Calculated properties

Task: estimate the r2SCAN+SOC result for PdCrF6 (space group No. 2).
Answer: magneto-crystalline anisotropy energy density K_MCA 0.28 MJ/m³ and magnetic anisotropy energy (MAE) 0.085 meV per magnetic atom

Q: What does HSE give for Ag2HgGeTe4 (110) (space group No. 82) (outermost layer Te, subsurface AgHg, from the bulk band edges)?
A: The valence band maximum below the vacuum level is 5.8 eV.

Q: What does r²SCAN give for ScMg4Au5 (space group No. 123)?
A: The unscreened Drude plasma energy is 6.82 eV, the lowest of the three principal unscreened plasma energies is 6.43 eV, the −ε′/ε″ (633 nm) is 1.4, the solar energy absorption of an opaque layer is 20 %, the luminous transmittance of a 10 nm thick film is 27 % and the width of the hyperbolic region is 0.00 eV.

Task: estimate the SevenNet-l3i5 (machine-learned potential) result for CaMgGa2 (space group No. 225).
Answer: Hill shear modulus 20.16 GPa, aggregate Young's modulus Y (VRH) 53.43 GPa, C11 68.42 GPa, C12 42.28 GPa, C44 26.95 GPa and Poisson's ratio (Voigt–Reuss–Hill average) 0.325

Q: What does a dielectric-dependent hybrid+SOC give for the junction between β-AlxIn1−xGaO3 (x = 0.75) and β-Al0.75In0.5Ga0.75O3 on a (001) β-Ga2O3 substrate?
A: The conduction band offset of the second layer with respect to the first layer is -0.353 eV, the calculated energy gap of the first layer is 5.496 eV and the calculated energy gap of the second layer is 4.990 eV.

Task: estimate the r2SCAN+SOC result for tetragonal BIT.
Answer: 900 K conductivity-to-relaxation-time ratio (undoped) 0.00031 ×10¹⁸ per Ω m s

As measured, MoSe0.5S1.5 (alloy, P63/mmc) has an optical gap of 1.79 eV (1 layer, photoluminescence).
Q: What does GW (G0W0 from r2SCAN) give for ordered MoSe0.5S1.5 (space group No. 187)?
A: The calculated smallest direct band-gap energy Eg,dir is 1.32 eV, the quasiparticle weight at the valence band maximum is 0.75, the CBM quasiparticle weight Z is 0.74, the bandgap calculated with spin–orbit coupling (SOC) is 1.22 eV and the calculated direct gap Eg,dir with spin-orbit coupling included is 1.22 eV.

Q: What does HSE06+SOC give for electrons in Ba2CaP2 (space group P21/c)?
A: The thermopower S with 1e+18 carriers/cm³ at 900 K is -679 uV/K, the thermopower S with 1e+19 carriers/cm³ at 900 K is -481 uV/K, the thermopower S with 1e+20 carriers/cm³ at 900 K is -284 uV/K and the thermopower S with 1e+21 carriers/cm³ at 900 K is -103 uV/K.

Task: estimate the GGA-PBEsol result for Fe3Co3As (space group No. 166).
Answer: E_f 0.0 eV atom⁻¹

Q: What does r²SCAN give for Co2NiIrAl4 (space group R-3m)?
A: The density of states at the Fermi energy is 0.20 per eV per atom.

Task: estimate the LDA result for Mg2ZnO3 (space group No. 11).
Answer: average volume per atom 11 A^3/atom

Q: What does r²SCAN give for KYHf2N4 (space group No. 166)?
A: The total magnetic moment per atom is 0.0 μ_B/atom.

Task: estimate the r2SCAN+rVV10 with HSE06 band edges result for In2Se3-tet on TeO2 (remark: this method failed a lab check: barrier for holes).
Answer: valence band offset of the bottom layer with respect to the top layer -1.123 eV

Task: estimate the HSE result for manganese ditelluride (space group No. 166).
Answer: calculated Eg 0.0 eV

Q: What does MS1 give for CeNiAlSn3 (space group No. 63)?
A: The calculated Eg is 0.0 eV.

Task: estimate the r²SCAN result for Ti3Mn2Cu (space group No. 123).
Answer: mass density 6.08 g/cm3

Q: What does r2SCAN+U give for VP4O12 (space group No. 60)?
A: The electron m* (∥ c) is 5.5 mₑ.

Q: What does r²SCAN give for a small hole polaron in yttrium thiophosphate (space group No. 142)?
A: The EST is 0.20 eV, the energy level above the valence band maximum is 0.93 eV and the lattice distortion energy is 0.73 eV.

Q: What does vdW-DF-cx give for MoPt3 (space group No. 194) (on the lattice of MoNi3)?
A: The calculated Eg is 0.0 eV.

Task: estimate the r2SCAN+rVV10 result for HfNbMn2 (space group No. 123).
Answer: E_f 0.0 eV atom⁻¹

Task: estimate the r2SCAN+rVV10 result for Li(NH3)At (space group No. 4).
Answer: mh* along a 0.61 mₑ, hole mass along the b-axis 3.7 mₑ and effective mass of holes along c* 13 mₑ

Task: estimate the r2SCAN+U result for K2NiF4-type Sr2MnO4.
Answer: 3d-projected electron count per Mn site in the occupied bands 4.8, occupied Mn 3d band center relative to the valence band maximum -3.90 eV, 2p-projected electron count per O site in the occupied bands 5.2 and occupied O 2p band center relative to the valence band maximum -1.82 eV

Task: estimate the r²SCAN result for Li2ZnGeSe4 (space group Pc).
Answer: mean on-site interatomic force constant (IFC) for Li 42 N/m, mean on-site interatomic force constant (IFC) for Zn 96 N/m, mean on-site interatomic force constant (IFC) for Ge 220 N/m and mean on-site interatomic force constant (IFC) for Se 121 N/m

Task: estimate the r²SCAN result for interstitial Cl in amorphous ZrSiO4 (mean over sites) (remark: the same calculation in HSE06 failed its lab check; a learned potential made the glass).
Answer: (+/0) CTL above the VBM 1.40 eV, (0/−) CTL above the VBM 0.75 eV and (+/−) CTL above the VBM 1.07 eV